DFT results

amorphous P2Zr2O9 in contact with 4H-SiC | r2SCAN with hybrid band edges (remark: a learned potential made the glass) | hole barrier height 2.586 eV
lanthanum hafnium oxide La2HfO5 (C2/c, #15) | DFT-r2SCAN | ΔE_f -3.75 eV atom⁻¹
intermetallic Zr4Ti3Co2 (C2/m, #12) | DFT-r2SCAN | real part of the relative permittivity at 633 nm -0.39 | imaginary part of the relative permittivity at 633 nm 26
W3Al (Cmmm) | DFT-r2SCAN | ω_p 5.36 eV | r.m.s. Fermi speed 6.56 ×10⁵ m/s | ρλ 11.8 ×10⁻¹⁶ Ω m² | lowest free-carrier plasma energy 4.50 eV | plasma frequency along the direction where it is highest 5.95 eV | product of resistivity and electron mean free path along the most favourable axis 10.0 ×10⁻¹⁶ Ω m²
potassium neptunium molybdenum oxide K2NpMoO6 (I4/mmm, #139) | r2SCAN+U | computed smallest direct gap 0.97 eV | computed band gap including spin-orbit coupling 0.87 eV
ScNi2Pd (P4/mmm) | DFT-r2SCAN | shear elastic modulus 75.8 GPa | E 196 GPa | Poisson coefficient 0.30 | calculated density 8.24 g/cm^3 | hydrostatic bulk modulus 161 GPa | universal anisotropy index A^U 0.42
ZrRuPtIn (F-43m) | DFT-r2SCAN | V/N 17.4 Å^3/atom
BaRhZn2 (R3m) | DFT-r2SCAN | computed band gap E_g 0.00 eV
intermetallic Th3Tl5 (Cmcm, #63) | DFT-r2SCAN | spectral reflectance R(λ) at 450 nm 55 % | spectral reflectance R(λ) at 550 nm 59 % | spectral reflectance R(λ) at 633 nm 60 % | spectral reflectance R(λ) at 650 nm 59 %
Cd5ZnS5Te (Cm, #8), neutral H in an interstitial position, 36-atom cell, from the pure elements | BEEF-vdW (remark: doubtful: it includes the strain energy of another functional's geometry) | E_f 1.91 eV
strontium gadolinium oxide SrGdO4 (Cm, #8) | DFT-r2SCAN (remark: doubtful: the cells may be in different spin or electronic states, so their differences needn't come from the stated change) | softest optical mode frequency at q = 0 (negative if unstable) 99.90 cm-1
intermetallic TmMgIn (P-62m, #189) | DFT-r2SCAN | Tm 5d PDOS at E_F (states/eV/Tm atom) 0.24 | In 5s PDOS at E_F (states/eV/In atom) 0.002 | In 5p PDOS at E_F (states/eV/In atom) 0.093
Sc2Ni4AlSi3 (P-4m2) | PET-MAD-S 1.6 (machine-learned potential) | V/N 13.9 Å^3/atom
ordered Mg0.25Cd0.75Se (P-43m, #215) | r2SCAN+rVV10 and r2SCAN (remark: signs depend on the cell's orientation) | piezoelectric matrix element d14 (strain-charge form) 10.2 pC/N
rubidium praseodymium neodymium telluride Rb3PrNd2Te6 (C2/m, #12) | r2SCAN+rVV10 | closest Nd–Te contact distance 3.19 Å | closest Pr–Te contact distance 3.21 Å | closest Rb–Te contact distance 3.62 Å
indium gallium nitride InGa2N3 (Cc, #9), holes | r2SCAN+SOC (remark: The undoped crystal's own electrons and holes change the coefficient by 10 μV/K or more up to 10¹⁸ per cm³ at 900 K, and the second set's often at heavier doping and lower temperature too. Those values hang on the gap, and on giving electrons and holes the same relaxation time. r2SCAN usually makes a gap too narrow. HSE06 gives these bands a gap of 1.92 eV) | thermoelectric power (TEP) at 600 K with doping of 1e+18 per cubic centimetre 721 uV/K | thermoelectric power (TEP) at 600 K with doping of 1e+19 per cubic centimetre 523 uV/K | thermoelectric power (TEP) at 600 K with doping of 1e+20 per cubic centimetre 327 uV/K | thermoelectric power (TEP) at 600 K with doping of 1e+21 per cubic centimetre 147 uV/K
intermetallic BaY4In5 (P4/mmm, #123) | DFT-r2SCAN | imaginary part of the interband dielectric function at 0.5 eV 40 | imaginary part of the interband dielectric function at 0.75 eV 27 | imaginary part of the interband dielectric function at 1 eV 35 | imaginary part of the interband dielectric function at 1.25 eV 33 | imaginary part of the interband dielectric function at 1.5 eV 26 | imaginary part of the interband dielectric function at 2 eV 23
intermetallic Co2HfGa (P4/mmm, #123) | DFT-r2SCAN | ΔE_f -0.31 eV atom⁻¹
K4Ti2NH2OF15 (P1, #1) | DFT-r2SCAN | incompressibility 15 GPa
Hf3ZrO8 (P-1), Nb on Zr's site | r2SCAN with HSE06 band edges | unpaired electron number in the q = +1 state 0.00 | unpaired electron number in the q = 0 state 1 | unpaired electron number in the q = -1 state 2
Cu2O (Fd-3m), (111) surface, ending in half a plane of Cu over O, from the bulk band edges | DFT-HSE06 | VBM depth below vacuum 5.18 eV; vs experimental value: Cu2O (cuprite, simple cubic, Pn-3m): surface ionisation energy = 5.54 eV ((111) face, 300 K, photoemission with 6 eV laser light)
nickel bismuth selenide NiBiSe (Pmn21, #31) | SevenNet-0 (machine-learned potential) | V/N 20.9 Å^3/atom
non-crystalline TaO (atomic ratio Ta:O = 28.6:71.4), substitutional Ti impurity at the Ta site | DFT-HSE06 (remark: this method failed its lab check; a learned potential made the glass) | site-to-site standard deviation of the ε(0/-1) transition level relative to the valence band maximum 0.15 eV | site-to-site standard deviation of the ε(-1/-2) transition level relative to the valence band maximum 0.31 eV
intermetallic Sc12In3Sn (P4/mmm, #123) | DFT-r2SCAN | electron population outside the atomic regions per formula unit 0.62
magnesium tungsten nitride Mg3WN4 (Pmn21, #31) | DFT-r2SCAN | shear elastic modulus 62 GPa | E 160 GPa
Sr4Rh (Cmmm) | r2SCAN+rVV10 | main component V_zz of the EFG tensor at Rh -2.31 ×10²¹ V/m² | Rh quadrupolar asymmetry parameter η_Q 0.74
C14H34N4O4 (P-1) | r2SCAN+rVV10 | ΔE_hull 57 meV atom⁻¹ | cohesive energy of the solid 4.25 eV atom⁻¹ | calculated density 1.27 g/cm^3
Rb2ZnGeTe4 (I-42m) | DFT-PBEsol | incompressibility 19 GPa
pyrite-type PtAs2, at 600 K | DFT-r2SCAN | median mean free path of heat-carrying phonons 85 nm | median v_g (heat carriers) 2.7 km/s | median lifetime of heat-carrying phonons 27 ps
intermetallic WNi2Rh (Pnma, #62) | DFT-r2SCAN | density of states at the Fermi level with spin-orbit coupling 0.64 per eV per atom | cohesive energy with SOC 5.64 eV atom⁻¹
Zn5Te4S (Imm2) | r2SCAN and r2SCAN+rVV10 (remark: signs depend on the cell's orientation) | EO coefficient r42 -3.31 pm/V | EO coefficient r23 -3.07 pm/V | EO coefficient r13 2.94 pm/V | EO coefficient r51 2.90 pm/V | EO coefficient r33 -0.07 pm/V
cobalt palladium arsenide CoPdAs4 (P2/m, #10) | DFT-r2SCAN | CIELAB lightness 79 | color coordinate a* -3 | CIE 1976 b* coordinate 1 | chroma C* 4